Computed values

CaCdZn2Te4 in P-4m2 / PBEsol / atomic volume: 32.8 Å³ per atom
triclinic C<sub>24</sub>H<sub>27</sub>N<sub>3</sub>O<sub>8</sub>SZn in P1, No. 1 / r²SCAN+rVV10 / atomic volume: 9.1 Å³ per atom
monoclinic SnGe<sub>2</sub>Si<sub>6</sub>C in Cm, No. 8 / AM05 / atomic volume: 19.8 Å³ per atom
delafossite silver aluminate in R-3m, No. 166, -0.5% biaxial strain in the (0001) plane / PET-OMat-S+D3(BJ) (machine-learned potential) / atomic volume: 11.0 Å³ per atom; vs expt.: unstrained AgAlO2 (P63/mmc): volume 11.09 Å³/atom (diffraction)
orthorhombic RbCuMgF<sub>6</sub> in Imma, No. 74 / r2SCAN / atomic volume: 14.3 Å³ per atom
triclinic La<sub>4</sub>Bi<sub>2</sub>O<sub>9</sub> in P1, No. 1 / r²SCANh / atomic volume: 19.8 Å³ per atom
CrAgIn8 in R-3m / r2SCAN / atomic volume: 27.8 Å³ per atom
Ba12SrO6(O2)7 in I4mm / r2SCAN / atomic volume: 18.1 Å³ per atom
tetragonal Ta<sub>5</sub>Hf<sub>4</sub>Ni in P4/mmm, No. 123 / HSE06 / atomic volume: 19.1 Å³ per atom
LaPtAs in I41md, +3% biaxial strain in the (110) plane / HSE03 / atomic volume: 23.3 Å³ per atom
rhombohedral LaCo<sub>2</sub>Ru in R3m, No. 160 / r2SCAN / atomic volume: 19.3 Å³ per atom
cubic perovskite CsCaBr3 in Pm-3m, -0.5% uniaxial strain along [001] / r2SCAN / atomic volume: 37.2 Å³ per atom